At the r2SCAN meta-GGA level, Ru₂ZrAl in Fm3̄m shows a permittivity at 633 nm (ε1) of 13 and a permittivity at 633 nm (ε2) of 20. At the DFT-LDA level, BaCaSb2N2 in P-4m2 shows a volume of 21 Å³/atom. At the r2SCAN+rVV10 level, Be₄GeTe₅ in P6₃mc shows a net moment of 0.0 μB/atom. According to r2SCAN meta-GGA, a neutral Ge vacancy in SrPd2GeP in I4mm (25-atom cell) has a mean outward shift of the defect site's first shell of neighbours of 0.374 Å and a largest shift of a host atom of 0.471 Å. According to r2SCAN meta-GGA, the (103) surface of Sc2S3 in Fddd (ending in Sc2S3 over Sc2S3) has an outer atoms move out from slab middle (Sc) of -0.15 Å. At the HSEsol level, Co₂NiSn in P4/mmm (lattice fixed to that of Co₂NiGa) shows a lowest optical phonon at the zone centre (negative if imaginary) of 162.4 cm⁻¹. At the r2SCAN meta-GGA level, Mg₂AuAl in P6₃/mmc shows a computed band gap with spin-orbit coupling of 0.00 eV. According to r2SCAN meta-GGA, Sc₈RhPd₂ in C2/m has a reflectance (450 nm) of 39 %, a reflectance (550 nm) of 47 %, a reflectance (633 nm) of 52 % and a reflectance (650 nm) of 52 %. According to r2SCAN meta-GGA, Eu₂BN₂Br in R3̄m has a volume of 21 Å³/atom. According to r2SCAN meta-GGA, 6H-perovskite NaBa₃Ru₂O₉ has a Neel temperature of 140 K, a mean field temperature of 225 K, a magnon bandwidth of 74 meV, a fastest magnon speed of 15 km/s and a slowest magnon speed of 8.9 km/s. According to r2SCAN with HSE06 band edges, Vac_O in orthorhombic strontium stannate in Pnma (4c position, (x, y, z) = (0.49, 0.25, 0.57)) (remark: further charges may be stable) has a unpaired electrons (charge +2) of 0.00, a unpaired electrons (charge +1) of 1 and a unpaired electrons (charge 0) of 0.00. According to r2SCAN meta-GGA, Y₂NiIrSi₄ in Amm2 has a states at Fermi level with spin-orbit coupling of 0.38 per eV per atom and a cohesive energy with spin-orbit coupling of 5.64 eV/atom. According to r2SCAN+rVV10 with HSE06 band edges, P63/mmc SrAgP(10-10) on P-4m2 InGaP2(100) [zincblende (110)] has a valence offset (film less substrate) of 0.986 eV and a conduction offset (film less substrate) of 0.149 eV. At the HSE06 hybrid DFT level, Sb₂SeS₂ in R3̄m shows a computed band gap of 0.9 eV. As measured, Sb2SeS2 (alloy, Pnma) has a band gap of 1.42 eV (film, optical transmission). According to r2SCAN meta-GGA, Ti₂AgAl₃ in R3̄m has an absorption of a small sphere in water (400 to 700 nm) of 18 μm²/μm³ and an absorption of a small sphere in water (700 to 1350 nm) of 5.4 μm²/μm³. At the r2SCAN+rVV10 level, SnF2 in C2/m shows an energy above hull of 46 meV/atom, a cohesive energy of 4.15 eV/atom, a density of 5.03 g/cm³ and a formation energy with spin-orbit coupling of -2.389 eV/atom. Experiment gives SnF2 (C2/c) a cohesive energy of 3.81 eV per atom (heats of formation) and a formation enthalpy of -648.5 kJ/mol, or -2.24 eV/atom (298.15 K). Experiment gives SnF2 (monoclinic, C2/c) a density of 4.8749 g/cm³ (single crystal, 293 K, buoyancy).